{"compound": "Zr2S3", "space_group": "C2/m", "method": "r2SCAN", "ΔHf [eV atom⁻¹]": -1.87}
{"compound": "Cs4CuSb2Cl12", "space_group": "C2/m", "method": "r²SCAN+rVV10 shifted to the HSE06 gap", "index of refraction for b-polarized light (589 nm)": 0.70, "index of refraction along a at a wavelength of 589 nm": 1.89, "refractive index at 589 nm normal to the ab plane": 2.44}
{"compound": "Pb2ScO3F", "space_group": "P4/nmm", "method": "LDA", "remark": "doubtful: it includes the strain energy of another functional's geometry", "ΔHf [eV atom⁻¹]": -2.41}
{"compound": "1T-rhodium ditelluride", "experimental value": "RhTe2 (Pa-3): volume 22.27 Å³/atom (diffraction)", "method": "vdW-DF3-opt2", "volume per atom [Å³ per atom]": 24.0}